Q: What does DFT-r2SCAN give for ScF3 in Pnma?
A: The theoretical band-gap energy is 6.53 eV.

Q: What does SOGGA11 give for Fe₂LaO in No. 74?
A: The magnetization M is 0.13 μB/atom.

Q: What does DFT-r2SCAN give for hexagonal chromium disilicide?
A: The min. optical phonon freq. at Γ (imag. as negative) is 210.6 cm-1, the average κ_L at 300 K is 27.02 W/(m·K), the phonon thermal conductivity perpendicular to the c-axis at 300 K is 24.14 W/(m·K), the lattice thermal conductivity in the c direction at 300 K is 32.79 W/(m·K) and the mean κ_lat of the monoisotopic crystal at T = 300 K is 28.77 W/(m·K).
Experiment gives it a thermal conductivity of 10.9 W/(m K) (300 K), a thermal conductivity of 10.5 W/(m K) (single crystal, in the basal plane, 300 K, less the electrons' part) and a thermal conductivity of 14.5 W/(m K) (single crystal, along c, 300 K, less the electrons' part).

Task: estimate the r2SCAN with HSE06 band edges result for a B vacancy in boron nitride in No. 216 (remark: further charges may be stable).
Answer: (3-/2-) triple acceptor level above the valence band 4.25 eV and (3-/2-) triple acceptor level below the conduction band 1.55 eV